Calculations on ScIrCuIn [F-43m] with r2SCAN yield a formation energy per atom of -0.51 eV per atom.
With r2SCAN, we obtain for HfTi4In [No. 65] a formation energy per atom of -0.09 eV per atom.
In the lab, LaZn2 (Imma) shows a formation enthalpy of -101 kJ/mol (at 298 K, by solution calorimetry in tin). Calculations on LaZn2 [No. 74] with r2SCAN yield a formation energy per atom of -0.40 eV per atom.
Calculations on Cs2CuNbSe4 [No. 70] with HSE06+D3 yield a formation energy per atom of -1.08 eV per atom.